According to r2SCAN meta-GGA, antifluorite Li$_2$Se has an E$_{form}$ of -1.43 eV/atom. Experimentally, Li2Se (Fm-3m) has a formation enthalpy of -442.3 kJ/mol (calorimetry).